Computed values

Compound	Space group	Method	Elastic constant C33 [GPa]	Elastic constant C44 [GPa]	Elastic constant C66 [GPa]	observed
orthorhombic BeSiN2	Pna21	optB88-vdW	517	158	186	-
perovskite F3KZn	Pm-3m, #221	PBE+D3	126	32.8	32.8	C44 = 38.1 GPa
Fe5O12Y3	Ia-3d, #230	PBE+U	237	68.1	68.1	C44 = 76.6 GPa (garnet, 298 K)
C15 HfV2	Fd-3m, #227	HSE06+D3	244	57.5	90.8	C44 = 17 GPa (Laves C15, 200 K)